Simulation summary

When Sr2Ag3In4Sn (space group P-4m2) is calculated with DFT-r2SCAN, the elastic stiffness C11 is 74.0 GPa, the elastic stiffness C12 is 28.5 GPa, the elastic stiffness C13 is 45.9 GPa, the elastic stiffness C33 is 82.2 GPa and the elastic stiffness C66 is 21.4 GPa.

When CrIrSbO6 (space group P4_2nm) is calculated with r2SCAN+U, the E_hull is 35 meV atom⁻¹, the calculated density is 7.90 g cm⁻³ and the formation energy with SOC is -1.652 eV per atom.

We ran SevenNet-0 (machine-learned potential) on Co3PtAl4 (space group Pmmm) (remark: doubtful: it relaxed to a cell whose proportions differ from the given one's by over 8%) and found that its atomic volume is 12.4 A^3/atom.

We ran rVV10 on Na2ThCl6 (space group P-31m) and found that its hole effective mass m_h* harmonically averaged over directions is 1.454 m_e, its isotropic shear modulus μ (Hill approximation) is 6.61 GPa, its E_VRH is 17.14 GPa, its elastic tensor component C11 is 30.99 GPa, its elastic tensor component C12 is 11.22 GPa and its elastic tensor component C13 is 6.76 GPa.

We ran DFT-r2SCAN on Ca2Rh2In (space group C2/c) and found that its elastic stiffness C44 is 28.4 GPa, its elastic stiffness C55 is 30.5 GPa, its elastic stiffness C66 is 31.8 GPa, its elastic stiffness C15 is -22.3 GPa, its elastic stiffness C25 is -2.2 GPa and its elastic stiffness C35 is -3.4 GPa.

We ran DFT-r2SCAN on Ba3Ca2Si2N6 (space group C2/c) and found that its energy spacing of the two uppermost valence bands is 0.04 eV.

We ran DFT-r2SCAN on the (Si_N–Mg_Si) defect complex in β-trisilicon tetranitride and found that its (3+/+) defect level above the top of the valence band is 1.37 eV, its (+/0) defect level above the top of the valence band is 2.40 eV, its (0/-) defect level above the top of the valence band is 3.03 eV, its (-/2-) defect level above the top of the valence band is 3.20 eV and its (2-/3-) defect level above the top of the valence band is 3.71 eV.

When LaPuH2I4 (space group P-6m2) is calculated with r2SCAN+rVV10, the valence-band hole effective mass within the ab plane is 25 m_e.

In the lab, Mg14Si5O24 (Pbam) shows a = 10.048, b = 14.178, c = 5.868 Å (diffraction, on the paper's own axes). In the lab, unstrained Mg14Si5O24 (anhydrous B, Pbam) shows a density of 3.435 g/cm³ (from X-ray cell). We ran DFT-HSE06 on Anh-B (Mg14Si5O24) (+1% equibiaxial strain in (001)) and found that its length of lattice vector a is 10.16 angstrom, its b lattice parameter is 14.32 angstrom, its c-axis lattice parameter is 5.838 angstrom, its calculated density is 3.380 g cm⁻³, its mean NN distance is 1.821 angstrom and its shortest bond length from Mg to its first coordination sphere is 1.997 angstrom.

When Sb2AsSe (space group Cm) is calculated with r2SCAN+rVV10, the calculated E_g^SOC is 0.00 eV.

When Ca4AgZn3 (space group Pmm2) is calculated with DFT-r2SCAN, the interband part of Im ε(ω) at a photon energy of 0.5 eV is 77, the interband part of Im ε(ω) at a photon energy of 0.75 eV is 39, the interband part of Im ε(ω) at a photon energy of 1 eV is 22, the interband part of Im ε(ω) at a photon energy of 1.25 eV is 18, the interband part of Im ε(ω) at a photon energy of 1.5 eV is 14 and the interband part of Im ε(ω) at a photon energy of 2 eV is 6.6.

We ran r2SCAN+rVV10 with HSE06 band edges on the Pb_Se defect in rock-salt lead monoselenide (space group Fm-3m) (remark: further charges may be stable) and found that its zero-phonon transition energy for hole capture by the q = -1 defect is 0.41 eV, its Franck–Condon shift for hole capture at charge -1 is 0.33 eV, its ⟨ħω⟩ (h⁺ capture, initial q = -1) is 12 meV, its lower bound to the Huang-Rhys S factor for hole capture at a centre in charge state -1 is 27.8 and its ΔE_b (classical, nonradiative hole capture, q = -1) is 0.00 eV.